## zircon (ZrSiO4)
r²SCAN results
Raman scattering efficiency of the strongest peak above 50 cm⁻¹: 99.0 10⁻⁹ per cm and steradian
total Raman efficiency S_tot for shifts above 50 cm⁻¹ without LO lines: 305.1 10⁻⁹ per cm and steradian
area of the most intense Raman band as a percentage of the total spectral area: 32 %
highest Γ-point phonon frequency without LO–TO splitting: 1024 cm^-1
experimental value: highest zone-centre phonon 1008 cm⁻¹ (zircon, tetragonal, Raman spectroscopy)